DFT results

wurtzite gallium(III) nitride, -2.25% biaxial strain in the (0001) plane; AM05; cell volume per atom 11.0 Å³/atom [measured: unstrained GaN (P63mc): volume = 11.52 Å³/atom (diffraction)]
BGaP2 in P-4m2; PBE+D3(BJ); cell volume per atom 15.7 Å³/atom
Ga₂TeSe₄ in I4/m, no. 87; r2SCAN; electronic part of the relative permittivity (εel) 9.13
Ga₄PAs₂Sb in R3m, no. 160, +2% biaxial strain in the (0001) plane; GFN1-xTB (tight binding); strain energy 7.004 meV per atom; average in-plane normal stress (+ tensile, − compressive) 2.192 GPa